Calculated properties

With PBEsol, we obtain for fluorite cadmium fluoride (CdF2) [No. 225] a lowest ω_opt(Γ) (< 0 if imaginary) of 217.9 cm-1, an average linear thermal expansion coefficient at 300 K of 18.46 ppm/K, a thermodynamic Grüneisen parameter γth at 300 K of 2.111, a Cp at 300 K of 69.72 J/(mol K) and an entropy at 298.15 K of 84.21 J/(mol K). In experiments on CdF2 (Fm-3m), the linear thermal expansion coefficient is 21.3 10⁻⁶/K (295 K, X-ray diffraction), the Grüneisen parameter is 2.45, the heat capacity is 66.9 J/(mol K) (298.15 K) and the standard entropy is 77.4 J/(mol K) (single crystal, 298 K).
With r2SCAN, we obtain for alpha-CdSO4 [Pmn21] a lowest ω_opt(Γ) (< 0 if imaginary) of 64.14 cm-1, an average linear thermal expansion coefficient at 300 K of 9.468 ppm/K, a thermodynamic Grüneisen parameter γth at 300 K of 0.821, a Cp at 300 K of 101.04 J/(mol K) and an entropy at 298.15 K of 123.00 J/(mol K). Experiment gives it a heat capacity of 99.6 J/(mol K) (orthorhombic) and a standard entropy of 123 J/(mol K) (orthorhombic, 298 K).
With PBEsol, we obtain for AsLa2Se [No. 123] a lowest ω_opt(Γ) (< 0 if imaginary) of 76.54 cm-1, an average linear thermal expansion coefficient at 300 K of 9.989 ppm/K, a linear thermal expansivity normal to the c-axis at 300 K of 10.04 ppm/K, a c-axis coefficient of thermal expansion (CTE) at 300 K of 9.881 ppm/K, a thermodynamic Grüneisen parameter γth at 300 K of 1.561 and a Cp at 300 K of 98.96 J/(mol K).
Calculations on Nb2W [No. 139] with r2SCAN yield a lowest ω_opt(Γ) (< 0 if imaginary) of 172.0 cm-1, an average linear thermal expansion coefficient at 300 K of 6.187 ppm/K, a thermodynamic Grüneisen parameter γth at 300 K of 1.690, a Cp at 300 K of 73.26 J/(mol K) and an entropy at 298.15 K of 99.06 J/(mol K).
Calculations on Mg2CuGaTe4 [I-42m] with PBEsol yield a lowest ω_opt(Γ) (< 0 if imaginary) of 50.47 cm-1, an average linear thermal expansion coefficient at 300 K of 5.927 ppm/K, a thermodynamic Grüneisen parameter γth at 300 K of 0.603, a Cp at 300 K of 190.40 J/(mol K) and an entropy at 298.15 K of 320.64 J/(mol K).
Calculations on AlAs2Ga [No. 11] with PET-OMAD-S (machine-learned potential) yield a lowest ω_opt(Γ) (< 0 if imaginary) of 34.52 cm-1, an average linear thermal expansion coefficient at 300 K of 5.038 ppm/K, a thermodynamic Grüneisen parameter γth at 300 K of 0.555, a Cp at 300 K of 91.88 J/(mol K) and an entropy at 298.15 K of 128.48 J/(mol K).
With r2SCAN, we obtain for Au2InPd [No. 123] a lowest ω_opt(Γ) (< 0 if imaginary) of 70.36 cm-1, an average linear thermal expansion coefficient at 300 K of 18.59 ppm/K, a thermodynamic Grüneisen parameter γth at 300 K of 3.407, a Cp at 300 K of 104.64 J/(mol K) and an entropy at 298.15 K of 190.36 J/(mol K).
With PET-OMAD-S (machine-learned potential), we obtain for AlInSe3 [No. 161] a lowest ω_opt(Γ) (< 0 if imaginary) of 66.00 cm-1, an average linear thermal expansion coefficient at 300 K of 11.14 ppm/K, a thermodynamic Grüneisen parameter γth at 300 K of 1.336, a Cp at 300 K of 119.70 J/(mol K) and an entropy at 298.15 K of 178.85 J/(mol K).
Calculations on Ba2SSe [No. 166] with PBEsol yield a lowest ω_opt(Γ) (< 0 if imaginary) of 73.77 cm-1, an average linear thermal expansion coefficient at 300 K of 13.04 ppm/K, a thermodynamic Grüneisen parameter γth at 300 K of 1.405, a Cp at 300 K of 98.68 J/(mol K) and an entropy at 298.15 K of 170.24 J/(mol K).
With PET-OMAD-S (machine-learned potential), we obtain for N2TaTi [No. 164] a lowest ω_opt(Γ) (< 0 if imaginary) of 179.0 cm-1, an average linear thermal expansion coefficient at 300 K of 6.583 ppm/K, a linear thermal expansivity normal to the c-axis at 300 K of 7.562 ppm/K, a c-axis coefficient of thermal expansion (CTE) at 300 K of 4.627 ppm/K, a thermodynamic Grüneisen parameter γth at 300 K of 1.738 and a Cp at 300 K of 78.60 J/(mol K).
With PET-OMAD-S (machine-learned potential), we obtain for BaGaSb [No. 156] a lowest ω_opt(Γ) (< 0 if imaginary) of 95.36 cm-1, an average linear thermal expansion coefficient at 300 K of 16.94 ppm/K, a thermodynamic Grüneisen parameter γth at 300 K of 1.364, a Cp at 300 K of 74.73 J/(mol K) and an entropy at 298.15 K of 138.48 J/(mol K).
Calculations on BC8 silicon (Si) (4 GPa) with PBEsol yield a lowest ω_opt(Γ) (< 0 if imaginary) of 132.8 cm-1, a Cp at 300 K of 20.32 J/(mol K) and an entropy at 298.15 K of 22.22 J/(mol K). Experiment gives Si (Fd-3m) at ambient pressure a heat capacity of 20 J/(mol K) (300 K) and a standard entropy of 18.7 J/(mol K) (298.2 K, heat capacity integration).
With PET-OMAD-S (machine-learned potential), we obtain for tetragonal platinum(II) sulfide (PtS) a lowest ω_opt(Γ) (< 0 if imaginary) of 105.7 cm-1, an average linear thermal expansion coefficient at 300 K of 7.191 ppm/K, a linear thermal expansivity normal to the c-axis at 300 K of 6.110 ppm/K, a c-axis coefficient of thermal expansion (CTE) at 300 K of 9.352 ppm/K, a thermodynamic Grüneisen parameter γth at 300 K of 1.338 and a Cp at 300 K of 44.00 J/(mol K). As measured, it has a heat capacity of 43.4 J/(mol K) (cooperite (B17), 298 K).
Calculations on As2LaMg2 [No. 164] with PET-OMAD-S (machine-learned potential) yield a lowest ω_opt(Γ) (< 0 if imaginary) of 111.5 cm-1, an average linear thermal expansion coefficient at 300 K of 9.114 ppm/K, a thermodynamic Grüneisen parameter γth at 300 K of 0.962, a Cp at 300 K of 118.50 J/(mol K) and an entropy at 298.15 K of 174.05 J/(mol K).
With r2SCAN, we obtain for NTaTi3 [No. 221] a lowest ω_opt(Γ) (< 0 if imaginary) of 182.2 cm-1, an average linear thermal expansion coefficient at 300 K of 5.670 ppm/K, a thermodynamic Grüneisen parameter γth at 300 K of 1.303, a Cp at 300 K of 107.65 J/(mol K) and an entropy at 298.15 K of 122.10 J/(mol K).
With PBEsol, we obtain for hcp Rh [P63/mmc] a lowest ω_opt(Γ) (< 0 if imaginary) of 158.3 cm-1, an average linear thermal expansion coefficient at 300 K of 7.671 ppm/K, a linear thermal expansivity normal to the c-axis at 300 K of 7.376 ppm/K, a c-axis coefficient of thermal expansion (CTE) at 300 K of 8.261 ppm/K, a thermodynamic Grüneisen parameter γth at 300 K of 2.259 and a Cp at 300 K of 24.97 J/(mol K). As measured, Rh (Fm-3m) has a linear thermal expansion coefficient of 8.2 10⁻⁶/K (298 K, CRC Handbook value), a linear thermal expansion coefficient of 8.3 10⁻⁶/K (273 to 373 K) and a Grüneisen parameter of 2.26. As measured, Rh (fcc, Fm-3m) has a heat capacity of 25.5 J/(mol K) (293 K).